DFT results

We ran r2SCAN meta-GGA on GaScO3 (R-3, rhombohedral) and found that its principal EFG component V_zz at the Sc site is 1.93 ×10²¹ V/m², its quadrupole asymmetry parameter for scandium is 0.00, its magnitude of C_Q(Sc) is 10.3 MHz, its maximum scandium nuclear quadrupole resonance (NQR) frequency is 2.20 MHz, its principal EFG component V_zz at the Ga site is 2.24 ×10²¹ V/m² and its quadrupole asymmetry parameter for gallium is 0.00. When Si0.88Mg0.12O0.31N1.05 glass is calculated with r2SCAN+rVV10 (remark: a learned potential made the glass), the density ρ is 2.952 g/cm^3, the elastic modulus (E) is 202.620 GPa, the average coordination number of the cations is 4.075, the mean bond length is 1.774 Å and the energy of formation ΔE_f is -1.462 eV per atom. We ran r2SCAN meta-GGA on L12 hafnium trialuminide (Pm-3m, cubic) and found that its principal EFG component V_zz at the Hf site is 0.00 ×10²¹ V/m², its principal EFG component V_zz at the Al site is 2.22 ×10²¹ V/m², its quadrupole asymmetry parameter for aluminum is 0.00, its magnitude of C_Q(Al) is 7.88 MHz and its maximum aluminum nuclear quadrupole resonance (NQR) frequency is 2.36 MHz. When the (001) surface of monoclinic NaSbS2 (C2/c) (11.3 Å film) is calculated with HSE06 hybrid DFT, the theoretical minimum direct band gap is 1.521 eV. Measurements on NaSbS2 (alloy, Fm-3m) find a smallest direct gap of 2.0 eV (film, optical absorption). When Sn3Pd4Ge (Pm, monoclinic) is calculated with r2SCAN meta-GGA, the avg. Bader vol. (Pd) is 18.7 Å³, the avg. Bader vol. (Sn) is 19.3 Å³ and the avg. Bader vol. (Ge) is 16.6 Å³. When Zr2Pd2Au (Cmcm) is calculated with r2SCAN meta-GGA, the theoretical E_g (with SOC) is 0.00 eV. We ran r2SCAN meta-GGA on Al2Nb4C (Fd-3m, cubic) and found that its formation energy is -0.43 eV per atom. We ran r2SCAN meta-GGA on NaAlAsO4F (C2/c, monoclinic) (at T = 600 K) and found that its median MFP of heat-carrying phonons is 8.6 nm, its median heat-carrier speed is 3.5 km s⁻¹ and its median heat-carrier lifetime is 2.0 ps. When CaC8O4F4·4H2O (P21/m) is calculated with r2SCAN+rVV10, the average Bader charge of Ca is 1.68 e, the average Bader charge of H is 0.63 e, the average Bader charge of C is 0.76 e, the average Bader charge of O is -1.27 e and the average Bader charge of F is -0.67 e. We ran r2SCAN+rVV10 with HSE06 band edges on Nd incorporated on the Ag sublattice in Ag5CsTe3 (P4_2/mnm, tetragonal) (on the 4g position, fractional coordinates 0.18, 0.82, 0) (remark: further charges may be stable; 4f levels left out) and found that its (+2/+1) thermodynamic transition level above the valence band edge is 0.48 eV, its (+2/+1) thermodynamic transition level below the conduction band edge is 0.05 eV, its (+1/0) thermodynamic transition level above the valence band edge is 0.51 eV and its (+1/0) thermodynamic transition level below the conduction band edge is 0.01 eV. When conduction electrons in orthorhombic silver aluminate is calculated with HSE06 + SOC, the peak thermoelectric power factor per relaxation time at 300 K is 2.6 ×10¹⁰ W/(m K² s), the peak thermoelectric power factor per relaxation time at 600 K is 7.3 ×10¹⁰ W/(m K² s) and the peak thermoelectric power factor per relaxation time at 900 K is 13 ×10¹⁰ W/(m K² s). We ran r2SCAN+rVV10 on amorphous Sn65Zn22W13 oxide (remark: a learned potential made the glass) and found that its electronic dielectric constant is 4.27 and its static permittivity ε_s is 14.8. When Pd4Sr2GeP3 (P-4m2, tetragonal) is calculated with r2SCAN meta-GGA, the hyperbolic bandwidth is 0.00 eV and the interband ε_2 averaged over 800–2500 nm is 31. We ran r2SCAN meta-GGA on Ba2Zn5Sn3 (Ibam) and found that its plasma energy is 3.30 eV, its root-mean-square Fermi velocity is 5.39 ×10⁵ m/s, its resistivity–mean free path product (ρλ) is 27.4 ×10⁻¹⁶ Ω m², its ω_p,min is 2.78 eV, its highest plasma frequency ω_p in any direction is 3.79 eV and its product of resistivity and electron mean free path along the most favourable axis is 22.9 ×10⁻¹⁶ Ω m². We ran r2SCAN+U+rVV10 on Fe3(SO4)2(OH)5·2H2O (P1) and found that its VB effective density of states at 300 K is 2.9e+20 cm^-3 and its energy separation to the next valence band of the same spin is 0.06 eV. When B20 ruthenium monosilicide (uniaxial strain ε = -1.5% along [001]) is calculated with HSE06 hybrid DFT, the density ρ is 8.390 g/cm^3, the avg. NN distance r_NN is 2.360 Å, the minimum distance from Ru to its nearest neighbors is 2.360 Å, the distance from Ru to its farthest first-shell neighbor is 2.871 Å and the average transverse strain is 0.518 %. When unstrained RuSi (FeSi type, P213) is measured, the density is 8.25 g/cm³. When Ga2Ti6O (Fm-3m, cubic) is calculated with DFT-LDA (remark: doubtful: it includes the strain energy of another functional's geometry), the formation energy is -1.00 eV per atom. We ran r2SCAN meta-GGA on CaAgSi (Imm2) and found that its plasma energy is 3.28 eV, its root-mean-square Fermi velocity is 5.77 ×10⁵ m/s, its resistivity–mean free path product (ρλ) is 28.6 ×10⁻¹⁶ Ω m², its ω_p,min is 3.07 eV, its highest plasma frequency ω_p in any direction is 3.45 eV and its product of resistivity and electron mean free path along the most favourable axis is 22.5 ×10⁻¹⁶ Ω m². We ran HSE06 hybrid DFT on LiGeTaO5 (C2/c, monoclinic) and found that its theoretical E_g (direct) is 5.50 eV, its theoretical E_g (with SOC) is 5.45 eV and its theoretical smallest same-k valence-to-conduction gap with SOC is 5.45 eV. We ran r2SCAN meta-GGA on monoclinic barium magnesium disilicate (at T = 600 K) and found that its κ_lat is 2.1 W/(m K), its lattice thermal conductivity without isotope scattering is 2.1 W/(m K), its κ_L at 100 nm grain size is 1.8 W/(m K), its phonon thermal diffusivity D_ph is 0.84 mm²/s, its volumetric heat capacity at constant volume is 2.48 MJ/(m³ K) and its anharmonic phonon line width in % of frequency (heat-capacity-weighted average) is 4.8. We ran r2SCAN meta-GGA on NpCa2SrN4 (Imma, orthorhombic) and found that its Np-projected spin moment magnitude from a calculation with spin-orbit coupling is 0.96 μ_B. When Cr incorporated on the Ag sublattice in CdAg2SiS4 (I-42m, tetragonal) is calculated with the study of a defect (r2SCAN, along one configuration coordinate), the FWHM of the defect emission band at 300 K is 0.28 eV and the Huang–Rhys parameter S of the defect center is 6.0. We ran r2SCAN meta-GGA on potassium tetrasilicate (C2/m, monoclinic) and found that its modulus of rigidity is 23 GPa and its elastic modulus (E) is 55 GPa. Experiment gives K2Si4O9 (amorphous) a shear modulus of 19.35 GPa and a Young's modulus of 48 GPa. When V2ZrS5Se (Cm, monoclinic) is calculated with HSE06 hybrid DFT, the DOS near E_F (about ±0.2 eV) is 0.152 states/eV per atom, the spin polarization P close to the Fermi level is 58.28 % and the maximum atom-resolved spin moment is 1.233 μ_B. When TiCaN2 (I-42d, tetragonal) is calculated with DD-RSH-CAM, the theoretical minimum direct band gap is 4.244 eV. When a film of trigonal MgBr2(0001) on layered antiperovskite Na4OI2(001) is calculated with r2SCAN+rVV10, the interface separation energy is 0.15 J/m^2, the minimum interfacial distance is 3.89 Å and the potential step due to the interface dipole is -0.07 eV. We ran r2SCAN meta-GGA on RhNi2Ti3 (P4/mmm, tetragonal) and found that its 450 nm reflectance is 50 %, its 550 nm reflectance is 39 %, its 633 nm reflectance is 38 % and its 650 nm reflectance is 40 %. We ran r2SCAN meta-GGA on Zr23HfN12 (Pmm2, orthorhombic) and found that its modulus of rigidity is 79 GPa and its elastic modulus (E) is 207 GPa. When a (311)-oriented surface of murdochite-type MnNi6O8 is calculated with r2SCAN meta-GGA (remark: may be polar), the surface formation energy is 1.74 J/m^2. We ran r2SCAN meta-GGA on Pd4La2Ge3As (P4mm, tetragonal) and found that its bulk modulus B_0 is 113 GPa. When CdMg3STe3 (R3m, rhombohedral) is calculated with DFT (PBEsol), the Debye characteristic temperature from elastic data is 192.6 K. When NiV3Ta2 (R-3m, rhombohedral) is calculated with DFT (PBEsol), the ρ(300 K) is 50.8 uOhm cm.